First-principles data

DFT-PBEsol gives the Pt-Au-Cu compound PtAuCu₆ (No. 225) an average linear thermal expansion coefficient at room temperature of 12.25 ×10⁻⁶ K⁻¹, a Grüneisen parameter at room temperature of 2.152, a Cp(300 K) of 195.60 J/(mol K) and a 298.15 K entropy of 276.48 J/(mol K). As measured, HfB2 (P6/mmm) has a linear thermal expansion coefficient of 5.7 10⁻⁶/K, a heat capacity of 11.89 cal/(mol K) (293 K) and a standard entropy of 10.2 cal/(mol K) (298 K). DFT-PBEsol gives hexagonal hafnium diboride (HfB2) an average linear thermal expansion coefficient at room temperature of 4.727 ×10⁻⁶ K⁻¹, a Grüneisen parameter at room temperature of 1.377, a Cp(300 K) of 48.27 J/(mol K) and a 298.15 K entropy of 41.61 J/(mol K). PET-OMAD-S (machine-learned potential) gives the Mg-Ag-Au compound Mg₂AgAu (No. 123) an average linear thermal expansion coefficient at room temperature of 21.43 ×10⁻⁶ K⁻¹, a Grüneisen parameter at room temperature of 2.189, a Cp(300 K) of 98.44 J/(mol K) and a 298.15 K entropy of 154.56 J/(mol K). Measurements on W (Im-3m) find a linear thermal expansion coefficient of 4.5 10⁻⁶/K (α, bcc), a Grüneisen parameter of 1.6, a heat capacity of 24.6 J/(mol K) (at STP) and a standard entropy of 32.6 J/(mol K) (298.15 K, evaluated compilation). DFT-PBEsol gives bcc wolfram (W) an average linear thermal expansion coefficient at room temperature of 4.388 ×10⁻⁶ K⁻¹, a Grüneisen parameter at room temperature of 1.691, a Cp(300 K) of 24.18 J/(mol K) and a 298.15 K entropy of 33.02 J/(mol K). DFT-PBEsol gives Sr₃Ga₃Si₂GeH₃ (No. 146) an average linear thermal expansion coefficient at room temperature of 13.76 ×10⁻⁶ K⁻¹, a Grüneisen parameter at room temperature of 1.197, a Cp(300 K) of 230.6 J/(mol K) and a 298.15 K entropy of 316.8 J/(mol K). Experiment gives CoAl (Pm-3m) a standard entropy of 54.4 J/(mol K) (cubic, 298 K). DFT (LDA) gives B2 CoAl (Pm-3m) an average linear thermal expansion coefficient at room temperature of 8.822 ×10⁻⁶ K⁻¹, a Grüneisen parameter at room temperature of 1.683, a Cp(300 K) of 43.62 J/(mol K) and a 298.15 K entropy of 41.44 J/(mol K). PET-OMAD-S (machine-learned potential) predicts that chalcopyrite copper aluminum selenide (CuAlSe2) has an average linear thermal expansion coefficient at room temperature of 6.813 ×10⁻⁶ K⁻¹, a Grüneisen parameter at room temperature of 0.799, a Cp(300 K) of 92.48 J/(mol K) and a 298.15 K entropy of 136.96 J/(mol K). In experiments on LiF (Fm-3m) at ambient pressure, the linear thermal expansion coefficient is 37 10⁻⁶/K (273 to 373 K), the heat capacity is 40.2 J/(mol K) (300 K) and the standard entropy is 35.58 J/(mol K) (298 K). In experiments on LiF (NaCl structure, Fm-3m) at ambient pressure, the Grüneisen parameter is 1.64 (298 K, thermal expansion data). PET-OMAD-S (machine-learned potential) gives lithium fluoride (LiF) (No. 225) (external pressure of 15 GPa) an average linear thermal expansion coefficient at room temperature of 18.41 ×10⁻⁶ K⁻¹, a Grüneisen parameter at room temperature of 1.578, a Cp(300 K) of 37.40 J/(mol K) and a 298.15 K entropy of 26.94 J/(mol K). PET-OMAD-S (machine-learned potential) gives Al3Cu (Pm-3m) an average linear thermal expansion coefficient at room temperature of 10.44 ×10⁻⁶ K⁻¹, a Grüneisen parameter at room temperature of 1.019, a Cp(300 K) of 93.00 J/(mol K) and a 298.15 K entropy of 128.80 J/(mol K). As measured, CaSe (Fm-3m) at ambient pressure has a heat capacity of 11.5 cal/(mol K) (298.15 K) and a standard entropy of 67 J/(mol K) (single crystal, 298 K). DFT-PBEsol predicts that rock salt calcium monoselenide (CaSe) (No. 225) (external pressure of 2 GPa) has an average linear thermal expansion coefficient at room temperature of 12.49 ×10⁻⁶ K⁻¹, a Grüneisen parameter at room temperature of 1.406, a Cp(300 K) of 48.04 J/(mol K) and a 298.15 K entropy of 67.36 J/(mol K). DFT-PBEsol predicts that Hf₄SiGe₃S₄ (No. 121) has an average linear thermal expansion coefficient at room temperature of 8.652 ×10⁻⁶ K⁻¹, a Grüneisen parameter at room temperature of 1.615, a Cp(300 K) of 276.2 J/(mol K) and a 298.15 K entropy of 340.6 J/(mol K). PET-OMAD-S (machine-learned potential) predicts that B2 ScZn (No. 221) has an average linear thermal expansion coefficient at room temperature of 13.28 ×10⁻⁶ K⁻¹, a Grüneisen parameter at room temperature of 1.358, a Cp(300 K) of 48.30 J/(mol K) and a 298.15 K entropy of 70.98 J/(mol K).